Simulation summary

Crystal	Space group	System	measured	Theory	Remark	Static dielectric constant
sodium lithium hafnium sulfide (NaLi<sub>3</sub>HfS<sub>4</sub>)	No. 215	-	-	AM05	-	6.8
lanthanum silver oxide (LaAgO<sub>2</sub>)	No. 194	-	-	r2SCAN	-	11.5
yttrium zinc indium selenide (YZnInSe<sub>3</sub>)	No. 63	-	-	r2SCAN and r2SCAN+rVV10	-	35.1
AgMg2InS4	I-42m	-	-	r2SCAN	-	7.5
zinc-blende ZnS	F-43m	-	static permittivity 8.9 (300 K, oscillator fit to infrared reflectivity)	B3LYP	-	8.9
copper(I) tetrachloroaluminate (CuAlCl<sub>4</sub>)	No. 82	-	-	PBEsol	-	4.5
Fe<sub>3</sub>(BO<sub>3</sub>)<sub>2</sub>	No. 58	-	-	r2SCAN+U and HSE06	-	9.9
Li<sub>2</sub>TlAsI<sub>6</sub>	No. 148	uniaxially strained by -1% along [0001]	-	PBEsol	-	17.1
tricalcium tungstate (Ca<sub>3</sub>WO<sub>6</sub>)	No. 146	-	Ca3WO6 (P21/c): static permittivity 15.3 (polycrystal, microwave dielectric measurement)	HSE06	-	15.5
normal spinel magnesium orthostannate	-	-	Mg2SnO4 (alloy, Fd-3m): static permittivity 7.6 (microwave cavity)	r2SCAN	-	9.2
KPr(SO<sub>4</sub>)<sub>2</sub>	No. 2	-	-	r2SCAN	-	8.2
Na5Fe3Sb2O10	P1	-	-	r2SCAN+U, with HSE06's ε∞	-	14.4
lead gold iodide (Pb<sub>2</sub>AuI<sub>7</sub>)	No. 2	-	-	r2SCAN and r2SCAN+rVV10	-	22.0
Al2PSbO8	Cmmm	-	-	PBEsol	-	11.9
pyrochlore Lu<sub>2</sub>V<sub>2</sub>O<sub>7</sub>	-	-	-	PBEsol+U	-	96.9
Bi2VSbO8	I-4	-	-	PBEsol	doubtful: two programs disagree under PBEsol	41.8
KGeO<sub>6</sub>I	No. 149	uniaxially strained by +1.2% along [1-100]	-	r2SCAN	-	7.0
lithium ytterbium chloride (LiYb<sub>2</sub>Cl<sub>5</sub>)	No. 15	-	-	r2SCAN	-	11.5
nickel oxide (Ni<sub>5</sub>O<sub>6</sub>)	No. 12	-	-	r2SCAN+U and HSE06	-	12.0
1T-hafnium diselenide	-	-	static permittivity 38.2 (CdI2 type, in the basal plane, 298 K, from oscillator fit to reflectance, infrared reflectance)	r2SCAN and r2SCAN+rVV10	-	31.2
Ga2TaNbO8	P2	-	-	r2SCAN	-	23.0
zircon-type lutetium orthovanadate	-	uniaxially strained by -1.2% along [001]	-	PBEsol	-	11.5
orthorhombic cesium lead bromide	No. 62	-	static permittivity 20.5 (MHz dielectric measurement)	r2SCANh	-	23.2
neodymium holmium sulfide (NdHo<sub>3</sub>S<sub>6</sub>)	No. 11	-	-	r2SCAN	-	15.6
Cu<sub>3</sub>TaS<sub>2</sub>Te<sub>2</sub>	No. 35	uniaxially strained by +3% along [010]	-	r2SCAN	-	7.4
sodium lithium tin oxide (Na<sub>2</sub>Li<sub>2</sub>SnO<sub>4</sub>)	No. 12	ε = +3% along [100], all other strain components zero	-	r2SCAN	-	7.4
barium yttrium silver selenide (BaYAgSe<sub>3</sub>)	No. 63	-	-	r2SCAN and r2SCAN+rVV10	-	15.1
SrCu2GeS3Se	P1	-	-	r2SCAN	doubtful	11.0
KNiAl<sub>2</sub>(PO<sub>4</sub>)<sub>3</sub>·2H<sub>2</sub>O	No. 15	-	-	r2SCAN+U and HSE06	-	7.2
BiAsSe3	R3m	-	-	r2SCAN and r2SCAN+rVV10	-	402.0
Y2TeSeF2	C2/m	-	-	r2SCAN	-	18.1
CdIn2SiO6	R3	on the lattice of ZnIn2SiO6	-	r2SCAN	-	11.4